Computed values

[a calculation of effective masses (r2SCAN on HSE06+D3's structure, without spin-orbit coupling)] Sc3AsSe2I2 in #71: average hole effective mass = 0.33 m₀, conduction-band density of states effective mass = 1.59 m₀, effective electron mass mn* in the direction of lowest mass = 0.34 m₀, electron effective mass in the heaviest direction = 2.07 m₀, splitting between the lowest and next conduction bands at the conduction band minimum = 0.21 eV, DOS effective mass md* for holes = 0.42 m₀
[PBEsol, Reuss's bound at 300 K] intermetallic Hg3Tl in #221: PBEsol Reuss bulk modulus KR at 300 K = 28 GPa
[r2SCAN meta-GGA] RaPd2As2 in P4/mmm: net magnetic moment μ = 0.00 μ_B/atom
[r2SCAN meta-GGA] ScTiO3 (scandium titanium oxide) in #148: volumetric mass density = 4.22 g/cm^3, cohesive energy = 6.90 eV atom⁻¹
[DFT (PBEsol)] Y4Ni2C5 (yttrium nickel carbide) in #25: direction-averaged CLTE (PBEsol, full QHA, T = 300 K) = 8.4 10⁻⁶/K, proportion of the expansion from γ > 0 modes offset by γ < 0 modes at 300 K in PBEsol = 1 %
[r2SCAN meta-GGA] Rb2VOF5 in #107: volumetric mass density = 3.56 g/cm^3, cohesive energy = 4.55 eV atom⁻¹
[r2SCAN meta-GGA] Sr2Pt4As3 (strontium platinum arsenide) in #119: volume per atom = 20.7 A^3/atom
[r2SCAN meta-GGA] scheelite-type potassium perrhenate: net magnetic moment μ = 0.00 μ_B/atom
[PBE+D3(BJ)] Sn2PtSSe5 in #8, freestanding sheet, 1 layer thick: cleavage energy = 0.37 J m⁻²
[r2SCAN meta-GGA] ZrTiAsH in P4/nmm: volumetric mass density = 6.36 g/cm^3, formation energy ΔEcp relative to the most competing phases = 124 meV atom⁻¹, N(EF) = 0.55 per eV per atom
[DFT (PBE)] low quartz (silica), uniaxial strain ε = +2% along [1-100]: calculated minimum direct band gap = 5.918 eV [measured: unstrained SiO2 (P42/mnm): optical gap = 8.75 eV (single crystal, 290 K, optical absorption threshold)]
[r2SCAN+rVV10] LiNbO3-type manganese metastannate: volumetric mass density = 6.33 g/cm^3, formation energy ΔEcp relative to the most competing phases = 37 meV atom⁻¹, cohesive energy = 5.03 eV atom⁻¹
[DFT (PBEsol)] intermetallic Y2ScMg2Ga in #123: calculated band-gap energy = 0.00 eV
[HSE06 with spin-orbit coupling where it matters] BaSrSnO4 (barium strontium tin oxide) in #107, carriers: electrons: average electron effective mass = 0.37 m₀
[PBE+D3(BJ)] CdI2-type platinum diselenide, freestanding sheet, 3L: cleavage energy = 0.74 J m⁻²
[r2SCAN meta-GGA] Cs3Hg4F13 (cesium mercury fluoride) in #139 (remark: the magnetic order is undecided): maximum magnetic moment on an individual atom = 0.27 μ_B, net magnetization = 0.07 T, Fermi-level spin polarization magnitude = 35 %, ferromagnetic stabilization energy relative to the lowest competing magnetic order = 0.0 meV per magnetic atom